Calculated properties

DFT (PBE) predicts that Mn2CoNiSb2 [P-4m2] has a cell volume per atom of 16.7 Å³/atom.
DFT (PBE) gives NaNbB4 [Cmmm] a cell volume per atom of 10.7 Å³/atom.
HSE06+D3 predicts that BeIF [P21/c] has a cell volume per atom of 23.9 Å³/atom.
PET-OMAD-S (machine-learned potential) predicts that WTaN2 [P3m1] has a cell volume per atom of 12.2 Å³/atom.
PET-OMAD-S (machine-learned potential) gives PbCN2 [R-3m] a cell volume per atom of 17.2 Å³/atom. When PbCN2 (Pna21) is measured, the volume is 15.75 Å³/atom (diffraction).
PET-OMAD-S (machine-learned potential) predicts that alpha-molybdenum monoboride has a cell volume per atom of 10.2 Å³/atom. In experiments on it, the volume is 10.23 Å³/atom (diffraction).
PBEsol+D3(BJ) gives L10 AuCu [P4/mmm] (+1% biaxial strain in the (001) plane) a cell volume per atom of 13.7 Å³/atom. In experiments on unstrained AuCu (P4/mmm), the volume is 14.39 Å³/atom (diffraction).
SevenNet-l3i5 (machine-learned potential) predicts that D022 tantalum trialuminide has a cell volume per atom of 16.0 Å³/atom. As measured, it has a volume of 15.75 Å³/atom (293 K, diffraction).
r2SCAN+rVV10 gives RbAgO [I4/mmm] a cell volume per atom of 23.7 Å³/atom. Experimentally, RbAgO (I4/mmm) has a volume of 23.74 Å³/atom (diffraction).
DFT (PBEsol) gives PaRhSn [F-43m] a cell volume per atom of 23.0 Å³/atom.
r2SCAN+D4 gives Au(NH3)Br [P21/m] a cell volume per atom of 14.4 Å³/atom.
DFT (r2SCAN) predicts that TiNi3 [P63/mmc] (no spin) has a cell volume per atom of 11.4 Å³/atom.
r2SCAN+rVV10 predicts that vacancy-ordered double perovskite rubidium hexachloropalladate has a cell volume per atom of 26.2 Å³/atom. In experiments on Rb2PdCl6 (Fm-3m), the volume is 27.69 Å³/atom (diffraction).
r2SCAN+U gives MgNiO2 [Fd-3m] a cell volume per atom of 9.2 Å³/atom.
DFT (PBEsol) gives Lu2HfB6 [R-3m] a cell volume per atom of 10.5 Å³/atom.
DFT (PBEsol) predicts that CaGaSnH [P3m1] has a cell volume per atom of 19.6 Å³/atom. Measurements on it find a volume of 20.68 Å³/atom (diffraction).